monoclinic Tl3GeF7 [#8] was studied in DFT-HSE06, where its computed bandgap equals 4.23 eV.
scacchite (MnCl2) [#166] was studied in SCAN, where its computed bandgap equals 3.29 eV.
monoclinic Mg2TiTaN4 [#10] was studied in DFT-HSE06, where its computed bandgap equals 0.00 eV.
Within DFT-r2SCAN, monoclinic GdYO2(OH)2 [#6] is found to have a computed bandgap of 4.53 eV.
Within DFT-HSE06, Ba6Sb2AsSe [P21/c] is found to have a computed bandgap of 0.00 eV.
Within HSE06+D3, TaWReSe6 [P1] is found to have a computed bandgap of 1.35 eV.
rhombohedral Ca4As2HBr [#160] (ordered R3m structure with 30% unlike-atom pairs) was studied in DFT (LDA) (remark: doubtful: the cell's symmetry or starting geometry may have kept it from a lower structure), where its computed bandgap equals 0.00 eV.
SrMg14ZnO16 [I4/mmm] was studied in DFT-HSE06, where its computed bandgap equals 5.33 eV.
Within DFT-HSE06, a random alloy of PbSe0.378S0.622 [Fm-3m] is found to have a computed bandgap of 0.77 eV.
orthorhombic Ba7SbS5 [#63] was studied in DFT-HSE06, where its computed bandgap equals 0.00 eV.
As measured, SrTiN2 (P4/nmm) has a band gap of 1.63 eV (polycrystal, optical absorption edge). Within DFT-HSE06, tetragonal SrTiN2 [#129] is found to have a computed bandgap of 1.99 eV.
Within DFT-HSE06, C6H5IO [P212121] is found to have a computed bandgap of 4.48 eV.
As measured, Zn2PN3 (Cmc21) has a band gap of 3.8 eV (powder, 295 K, diffuse reflectance). orthorhombic Zn2PN3 [#36] was studied in r²SCAN0, where its computed bandgap equals 5.30 eV.
CsRbCd2Br6 [R32] was studied in DFT-HSE06, where its computed bandgap equals 2.25 eV.
Within DFT-HSE06, cubic LaCu3Rh4O12 [#204] is found to have a computed bandgap of 1.28 eV.
As measured, unstrained S (orthorhombic, Fddd) has a band gap of 2.6 eV. Within B3LYP, trigonal S [#154] (+4.5% (11-20) biaxial strain) is found to have a computed bandgap of 3.13 eV.
monoclinic ordered Ag2CdSn0.5Ge0.5S4 [#6] was studied in GW (G0W0@HSE06), where its computed bandgap equals 1.76 eV.
tetragonal SrCa2BiN [#123] was studied in DFT-HSE06, where its computed bandgap equals 0.83 eV.
Within DFT-HSE06, orthorhombic Ag3At2Cl [#44] is found to have a computed bandgap of 1.21 eV.
Within DFT (LDA), trigonal SnNbMoS6 [#156] is found to have a computed bandgap of 0.00 eV.
hexagonal ordered Sc2CSe0.5S0.5 [#187] was studied in DFT-HSE06, where its computed bandgap equals 0.13 eV.
Within DFT-r2SCAN, cubic ZrWFe4 [#216] is found to have a computed bandgap of 0.00 eV.
orthorhombic SrMg5Au3 [#63] was studied in DFT-r2SCAN, where its computed bandgap equals 0.00 eV.
rhombohedral ordered Ge0.5Si3.5C [#160] (pressure: 6 GPa) was studied in DFT-HSE06, where its computed bandgap equals 0.00 eV.
Mg6STeSe4 [C2/m] was studied in DFT-HSE06, where its computed bandgap equals 2.25 eV.
Within r²SCAN+rVV10, orthorhombic FeGeS2 [#21] is found to have a computed bandgap of 0.37 eV.
Within DFT-HSE06, Cu3VSe4 [P-43m] (started as Cmm2) is found to have a computed bandgap of 1.76 eV.
Within DFT-HSE06, MnBr2Cl2 [C2/c] is found to have a computed bandgap of 0.96 eV.
Within DFT-HSE06, trigonal SrTiV2O8 [#164] (+3.6% (11-20) biaxial strain) is found to have a computed bandgap of 3.69 eV.
orthorhombic Al3P2As [#44] (-0.8% (001) biaxial strain) was studied in DFT-HSE06, where its computed bandgap equals 2.09 eV.
In the lab, PbV2O6 (Pnma) shows a band gap of 2.6 eV. PbV2O6 [C2/m] was studied in PBEsol+U, where its computed bandgap equals 2.02 eV.
monoclinic BaScBSe4 [#11] was studied in DFT-HSE06, where its computed bandgap equals 1.85 eV.